Calculated properties

| formula | symmetry | system | expt. | method | remark | result |
|---|---|---|---|---|---|---|
| Sb2Se2S | Pnma, No. 62 | - | - | r²SCAN+rVV10 | - | modulus of rigidity 15 GPa; Young's modulus 37 GPa |
| Cu2AuGa2 | C2/m, No. 12 | - | - | r2SCAN | - | Drude plasma energy ħΩ_p 6.71 eV; r.m.s. Fermi speed 9.48 ×10⁵ m/s; bulk resistivity × electron mean free path 10.8 ×10⁻¹⁶ Ω m²; minimum plasma energy ħω_p 5.90 eV; largest principal plasma frequency 7.35 eV; resistivity × MFP along the best axis 9.54 ×10⁻¹⁶ Ω m² |
| Rb2KHg2F7 | I4/mmm | - | - | HSE06 | - | calculated direct band gap 4.66 eV; calculated E_gap with SO coupling 2.90 eV; calculated spin-orbit-corrected direct band-gap energy 4.54 eV |
| CsP4H7 | P1, No. 1 | - | - | r2SCAN | - | electron density-of-states effective mass 1.6 m0; effective DOS Nc (T = 300 K) 4.9e+19 cm^-3; E_CB2 − E_CB1 0.37 eV; hole mass 1.8 m0; hole density-of-states effective mass 2.0 m0; VB effective density of states at 300 K 7.3e+19 cm^-3 |
| KBaBi | F-43m, No. 216 | - | - | CAM-B3LYP | - | minimum optical phonon frequency ω_min at the Γ point (imaginary modes negative) 81.38 cm^-1 |
| InGeSe | R-3m | Br on Se's site | - | HSE06 | - | transition level ε(+1/0) measured from the VBM 0.74 eV; transition level ε(+1/0) measured down from the CBM 0.01 eV |
| HfCoSi | Pnma, No. 62 | (010) in-plane biaxial strain of +2%, no out-of-plane cell relaxation | - | r2SCAN | - | density of states within about 0.4 eV of the Fermi energy 0.649 states/eV per atom; elastic strain energy 14.79 meV atom⁻¹; average in-plane normal stress (+ tensile, − compressive) 8.132 GPa |
| Tl2UTe2O8 | P-1, No. 2 | - | - | r2SCAN | - | bulk/shear modulus ratio 1.43; longitudinal elastic wave velocity (vl) 2.37 km/s; transverse sound velocity 1.43 km/s; mean sound velocity vm 1.58 km/s; Debye temperature (ΘD) 177 K; minimum phonon thermal conductivity 0.41 W m⁻¹ K⁻¹ |
| MnTaS4 | P2/m | - | - | r²SCAN+rVV10 | - | enthalpy of formation -1.0 eV atom⁻¹ |
| Y5GaTe4 | I4/m, No. 87 | - | - | r²SCAN+rVV10 | - | DOS at EF with SOC 0.36 per eV per atom |
| BaY2Si2O7F2 | P-1, No. 2 | point defect Va_O, 2i, frac. coords. 0.29 0.55 0.64, growth conditions minimizing the defect's E_form | - | r²SCAN with HSE06 band edges | further charges may be stable | defect formation energy at mid-gap 1.37 eV |
| C42H22N8O2 | C2, No. 5 | - | - | r²SCAN+rVV10 | - | hull distance 305 meV atom⁻¹; cohesive energy of the solid 5.58 eV atom⁻¹; ρ 1.40 g/cm3 |
| triclinic copper tungstate | P-1, No. 2 | - | highest zone-centre phonon = 905.9 cm⁻¹ (single crystal, Raman scattering) | PBEsol+U | without LO-TO splitting | maximum zone-center phonon frequency (no LO-TO splitting) 890 cm^-1 |
| ScCu2In | Fm-3m, No. 225 | at the lattice parameters of GdCu2In | - | PET-OMat-S (machine-learned potential) | - | minimum optical phonon frequency ω_min at the Γ point (imaginary modes negative) 78.79 cm^-1 |
| CaGeTe2 | Pm, No. 6 | - | - | r²SCAN+rVV10 | - | calculated Eg (nonpolar reference) 0.73 eV |
| Dy5Ir4Si10 | P4/mbm, No. 127 | - | - | r2SCAN | 4f levels left out | calculated E_gap 0.0 eV |
| CuNiAsS2 | Cmc21, No. 36 | - | - | r2SCAN | - | real relative permittivity (n² − k²) at 633 nm 2.8; imaginary relative permittivity (2nk) at 633 nm 16 |
| lithium metagermanate | Cmc21, No. 36 | point defect H_i, in the growth regime where the defect forms most readily | - | r²SCAN with HSE06 band edges | - | energy of formation for net charge +1 with the electron chemical potential at the VBM -2.12 eV; energy of formation for net charge -1 with the electron chemical potential at the VBM 6.64 eV |
| MgHgS2 | P3m1, No. 156 | - | - | HSE06 + spin-orbit coupling | - | undoped Seebeck coefficient α at 900 K (scattering rate ∝ DOS) -940 μV/K |
| InAlO3 | P21/m, No. 11 | - | - | PBEsol | - | static dielectric constant κ 9 |
| BaAu2GeS2Se2 | P21212, No. 18 | at the lattice parameters of SrAu2GeS2Se2 | - | M06-2X | - | calculated E_gap 3.9 eV |
| CdSr2IrO5 | Immm, No. 71 | - | - | LDA | - | enthalpy of formation -2.0 eV atom⁻¹ |
| Ba2ZnWO6 | Fm-3m | (100) surface, ending in O over 2 Ba, from the bulk band edges | - | HSE06 | - | surface EA 0.3 eV |
| SrLaAu2 | Fm-3m | - | - | r2SCAN | - | abs. cross section per particle volume (small sphere in water, 400–700 nm) 36 μm²/μm³; abs. cross section per particle volume (small sphere in water, 700–1350 nm) 8.0 μm²/μm³ |
| AgInI2 | C2/m, No. 12 | - | - | r²SCAN+rVV10 | - | enthalpy of formation -0.4 eV atom⁻¹ |
| Sr2LuFeO6 | Fm-3m, No. 225 | - | - | r2SCAN | - | enthalpy of formation -2.8 eV atom⁻¹ |
| MgCd2ZnSe4 | I-4, No. 82 | point defect N_Se | - | r²SCAN+rVV10 with HSE06 band edges | - | transition level ε(0/-1) measured from the VBM 0.36 eV; transition level ε(0/-1) measured down from the CBM 1.86 eV |
| 4H-silicon carbide | - | - | a = 3.1 Å (4H), density = 3.18 g/cm³ (4-layer polytype, ceramic, sintered, mixed 4H/6H, powder with 0.38 wt% O) | HSE06 | - | unit-cell parameter a 3.071 Å; lattice constant c 10.05 Å; ρ 3.244 g/cm3; mean nearest-neighbour (NN) spacing 1.880 Å; shortest Si–X distance (X in the first shell) 1.879 Å; distance from silicon to the furthest atom in its first coordination sphere 1.890 Å |
| FeMnPtPd2Ni3 | Pm | at 4.5 GPa | - | PBEsol | - | unit-cell parameter a 4.516 Å; lattice parameter b 2.644 Å; lattice constant c 8.496 Å; ρ 11.59 g/cm3; mean nearest-neighbour (NN) spacing 2.526 Å; shortest Fe–X distance (X in the first shell) 2.548 Å |
| Ni9BiSb2O3 | P-3m1 | +1.2% shear strain between [0001] and [1-100] | - | PBEsol | - | density of states within about 0.4 eV of the Fermi energy 0.785 states/eV per atom; elastic strain energy 0.030 meV atom⁻¹; τ 0.069 GPa |
| Sr2ScAsO6 | Fm-3m | - | - | r2SCAN | - | bulk modulus B0 172 GPa |
| Cu3Te2S | Cmcm, No. 63 | - | - | r2SCAN | - | enthalpy of formation -0.1 eV atom⁻¹ |